Computed values

Compound  Space group  System  Method  Remark  Result  experimental value
orthorhombic BaMg2O3  Immm, orthorhombic  (100) biaxial strain, ε = -0.8%  SG4  -  atomic volume 13.0 Å3/atom  -
melt-quenched amorphous B65H35 (at.%, mass density 1.476 g cm⁻³)  -  -  r2SCAN with HSE06's shift  a learned potential made the glass; this method failed a lab check: refractive index  n at 633 nm 2.463  -
monoclinic Cu2In2SSe3  C2, monoclinic  -  r2SCAN + spin-orbit coupling  The undoped crystal's own electrons and holes change the coefficient by 10 μV/K or more up to 10¹⁸ per cm³ at 300 K, up to 10¹⁹ at 600 K and up to 10²⁰ at 900 K, and the second set's often at heavier doping and lower temperature too. Those values, of which some even have their sign reversed, hang on the gap, and on giving electrons and holes the same relaxation time. r2SCAN usually makes a gap too narrow. HSE06 gives these bands a gap of 0.85 eV  largest principal value of the undoped σ/τ tensor at 300 K 0.11 ×10¹⁸ per Ω m s; largest principal value of the undoped σ/τ tensor at 600 K 0.86 ×10¹⁸ per Ω m s; largest principal value of the undoped σ/τ tensor at 900 K 2.2 ×10¹⁸ per Ω m s; second-highest principal conductivity over scattering time at 300 K without doping 0.11 ×10¹⁸ per Ω m s; second-highest principal conductivity over scattering time at 600 K without doping 0.83 ×10¹⁸ per Ω m s; second-highest principal conductivity over scattering time at 900 K without doping 2.1 ×10¹⁸ per Ω m s  -
orthorhombic Ag2F2O6Se2Zr  Cmce, orthorhombic  -  DFT-r2SCAN  has imaginary modes; without LO-TO splitting  highest Γ-point phonon frequency 838 1/cm  -
I-43d Sc4C3(100) on I-42m Zr3GeO8(001)  -  -  r2SCAN+rVV10  -  minimum interfacial distance 1.99 Å  -
monoclinic BiLa3S3  C2/m, monoclinic  -  DFT-r2SCAN  without LO-TO splitting  highest Γ-point phonon frequency 309 1/cm  -
trigonal CGeSi  P3m1, trigonal  external pressure of 6 GPa  PET-OMat-S (machine-learned potential)  -  minimum optical phonon frequency ω_min at the Γ point (imaginary modes negative) 115.8 1/cm  -
Sm2(Se2O5)2(SeO3)  P21/c  -  DFT-HSE06  4f levels left out  calculated minimum direct band gap 5.14 eV  -
cubic Cl6MnPbRb2  Fm-3m, cubic  -  r2SCAN+U+rVV10  -  m*_DOS (electrons) 1.4 m₀; 300 K effective density of conduction-band states NC 4e+19 cm⁻³; energy difference from the first conduction band to the next with the same spin 0.34 eV; mh 1.4 m₀; hole density-of-states effective mass 2.8 m₀; NV (300 K) 1.2e+20 cm⁻³  -
tetragonal Fe2ScZr  P4/mmm, tetragonal  -  DFT-r2SCAN  -  Bader partial charge averaged over Sc sites 1.40 e; Bader partial charge averaged over Zr sites 1.15 e; Bader partial charge averaged over Fe sites -1.28 e  -
zinc-blende GeSi  -  -  DFT-r2SCAN  -  Voigt–Reuss–Hill shear modulus 64.31 GPa; Young's modulus (Voigt–Reuss–Hill average) 154.0 GPa; single-crystal elastic constant C11 149.1 GPa; single-crystal elastic constant C12 52.79 GPa; single-crystal elastic constant C44 78.07 GPa; Poisson's ratio νH in the Hill approximation 0.198  -
monoclinic RbHgI3·H2O  Cc, monoclinic  -  r2SCAN+rVV10  -  distance to the convex hull 0.0 meV/atom; E_coh 2.65 eV per atom; mass density 4.87 g/cm^3; ΔHf (incl. SOC) -0.961 eV per atom  -
P-6m2 NbN(10-10)/P6_3/mmc LiNbO2(0001)  -  -  r2SCAN+rVV10  this method failed a lab check: work of separation  ideal work of separation 1.31 J m⁻²  -
rock-salt MgSe  Fm-3m  -  a hybrid's calculation of manganese's light (HSE06 ΔSCF on r2SCAN+U's structure, scaled to measurement)  -  Mn²⁺ photoluminescence (PL) energy 1.961 eV  -
monoclinic MnO4W  P2/c, monoclinic  -  r2SCAN+U  -  G-modulus 54.6 GPa; elastic modulus 145 GPa; Poisson's ratio (μ) 0.33; mass density 7.22 g/cm^3; bulk modulus 137 GPa; Ranganathan–Ostoja-Starzewski anisotropy index 0.83  density = 7.15 g/cm³ (huebnerite), bulk modulus = 131 GPa (single crystal, high-pressure single-crystal diffraction of Macavei and Schulz)
monoclinic GeHK  P2_1/m, monoclinic  -  r2SCAN+rVV10  -  H a-axis RMS displacement at 298 K 0.160 Å; H rms displacement from equilibrium along b, ⟨u_b²⟩^(1/2), at 298 K 0.200 Å; rms displacement of H along c at 298 K 0.217 Å  -
TiPdAuAl  F-43m  -  DFT-r2SCAN  -  shortest Pd–Al bond length 2.73 Å; shortest Ti–Au bond length 2.73 Å  -
orthorhombic Ga4Ir5Y2  Fmmm, orthorhombic  -  DFT-r2SCAN  -  mean Y Bader volume 15.7 Å3; mean Ir Bader volume 22.6 Å3; mean Ga Bader volume 13.4 Å3  -
hexagonal B4ScV  P6/mmm, hexagonal  (11-20) face, 9.1 Å slab  OFR2  doubtful: it includes the strain energy of another functional's geometry  E_surf 3.27 J m⁻²  -
tetragonal AlCo2Hf2InIr2  P-4m2, tetragonal  substitutional rhodium on the cobalt site (Rh_{Co}), 1 of 8 replaced  DFT-r2SCAN  -  energy of substitution -1.10 eV  -
monoclinic As3SbSn2Zn2  C2, monoclinic  substitutional gold on the zinc site (Au_{Zn}), 1 of 8 replaced  DFT-PBEsol  -  energy of substitution 0.68 eV  -
hexagonal GeNaS7Sm3  P6_3, hexagonal  evaluated at temperature T = 300 K  DFT-r2SCAN  -  100 × F_cubic/F_harmonic at classical thermal displacements 17; % of heat-carrying phonon scattering from 4ph processes 6; coherences' conductivity κC as a percentage of total lattice thermal conductivity 10  -
tetragonal K2O7P2Zn  P4_2/mnm, tetragonal  evaluated at temperature T = 300 K  DFT-r2SCAN  -  a-axis lattice thermal conductivity 1.7 W/(m K); b-axis lattice thermal conductivity 1.7 W/(m K); c-axis lattice thermal conductivity 1.0 W/(m K)  -
monoclinic Pd2Pt8Ru  C2/m, monoclinic  -  DFT-r2SCAN  -  total DOS at the Fermi energy calculated with SOC 1.29 per eV per atom  -
tetragonal FeIrTi4  P4/mmm, tetragonal  -  DFT-r2SCAN  -  imaginary dielectric function ε2 (interband only) at 0.5 eV 61; imaginary dielectric function ε2 (interband only) at 0.75 eV 33; imaginary dielectric function ε2 (interband only) at 1 eV 27; imaginary dielectric function ε2 (interband only) at 1.25 eV 29; imaginary dielectric function ε2 (interband only) at 1.5 eV 29; imaginary dielectric function ε2 (interband only) at 2 eV 33  -
tetragonal B4C3Rh4Y3  I4/mmm, tetragonal  -  DFT-r2SCAN  -  imaginary dielectric function ε2 (interband only) at 3 eV 13; imaginary dielectric function ε2 (interband only) at 5 eV 6.0  -
Mn3IrGe  P213  -  DFT-r2SCAN  -  net spin magnetisation including spin-orbit coupling 3.49 μB per formula unit  -
tetragonal Ge2Sb2TaTi  P4mm, tetragonal  (100) face, terminated by a half-occupied layer of TiGeSb over TaGeSb  DFT-r2SCAN  -  E_vac − EF 4.45 eV  -
Ca3Co2O6  C2/c  -  r2SCAN+U and HSE06  -  vibrational frequency with the highest IR intensity 314 1/cm; intensity of the strongest IR band 1228 km/mol; ΣI_IR 7288 km/mol; maximum polar-mode LO frequency ωLO 672 1/cm  -
monoclinic As3O9Y  Cc, monoclinic  -  DFT-HSE06  -  calculated minimum direct band gap 5.56 eV; calculated fundamental gap including spin–orbit effects 5.46 eV  -
tetragonal LaMg9Zn2  I4_1/amd, tetragonal  -  DFT-r2SCAN  -  N(EF) 0.39 per eV per atom  -
monoclinic GePdZr  P2_1/m, monoclinic  -  DFT-r2SCAN  -  mean Zr Bader volume 14.4 Å3; mean Pd Bader volume 18.6 Å3; mean Ge Bader volume 18.4 Å3  -